DFT results

[BEEF-vdW] Nb7Ge [Pm-3]: volume = 17.9 Å³ per atom
[EAM (force field)] Mg3Al [#69]: volume = 21.0 Å³ per atom
[r²SCAN+rVV10] C13H10ClNO2 [#1]: volume = 9.6 Å³ per atom
[r2SCAN] Cs3NaSn4 [Cmcm]: volume = 43.8 Å³ per atom
[r²SCAN+rVV10] C30H38O6 [#2]: volume = 8.6 Å³ per atom
[r²SCAN+rVV10] Ba2ScGaTe5 [Cmc21]: volume = 34.2 Å³ per atom
[r2SCAN] Sr2MgZn2 [C2/c]: volume = 29.0 Å³ per atom
[r2SCAN] Mg4Ag15Ga [P4/mmm]: volume = 17.4 Å³ per atom
[rSCAN] RhPdZnAl [P4mm], at 3 GPa: volume = 13.4 Å³ per atom
[PBEsol] Au4AgSn3 [Pmm2], +1% uniaxial strain along [001]: volume = 21.7 Å³ per atom
[HSEsol] La4Ti3O12 [#148]: volume = 11.9 Å³ per atom [measured: volume 12.33 Å³/atom (diffraction)]
[rVV10] cinnabar-type mercury monoxide, (11-20) biaxial strain, ε = +4.5%: volume = 18.0 Å³ per atom [measured: unstrained HgO (Imm2): volume 16.13 Å³/atom (diffraction)]
[r2SCAN] LaAu4Ge2 [#65]: volume = 20.1 Å³ per atom
[LDA] Al3PSb2 [#156]: volume = 25.4 Å³ per atom
[r²SCAN+U] Sc2V2O7 [#2]: volume = 12.7 Å³ per atom
[HSE06] TaW6Al [#166]: volume = 15.9 Å³ per atom
[SevenNet-0 (machine-learned potential)] Rh5Ni [#65]: volume = 13.8 Å³ per atom
[HSE06] YHf2NbO8 [#82]: volume = 11.6 Å³ per atom
[r2SCAN] SrPdAuAsSb [P4/nmm]: volume = 22.9 Å³ per atom
[r²SCAN+rVV10] NaCl-type mercury(II) selenide: volume = 23.2 Å³ per atom [measured: HgSe (F-43m): volume 27.98 Å³/atom (diffraction)]
[AM05] YSH [P-6m2], -1.6% biaxial strain in the (11-20) plane: volume = 14.2 Å³ per atom
[r2SCAN] Mg3Be4STe6 [#160]: volume = 25.7 Å³ per atom
[PBEsol] aluminium monoxycarbide [#122], -2% strain applied along the [100] axis: volume = 11.2 Å³ per atom
[r²SCAN+rVV10] Cs2Cd2SnTe4 [#12]: volume = 37.6 Å³ per atom
[PBEsol] CsRbLi2SiO4 [#2]: volume = 14.7 Å³ per atom
[r2SCAN] CaPdAs2 [#63]: volume = 20.9 Å³ per atom
[r2SCAN] TlKF2 [#166]: volume = 20.1 Å³ per atom
[HSE06] VCo3Al2 [P4/mmm], +2.4% uniaxial strain along [001] (remark: doubtful): volume = 12.0 Å³ per atom
[SOGGA] Sc2Al3BN6 [#146]: volume = 10.6 Å³ per atom
[PBEsol] Ba4CuPdSi6 [#42]: volume = 24.6 Å³ per atom
[PBEsol] V3Mo2Pd [#123]: volume = 14.1 Å³ per atom
[r2SCAN] GaAl3P2Sb2 [#115], +2% strain applied along the [001] axis: volume = 24.7 Å³ per atom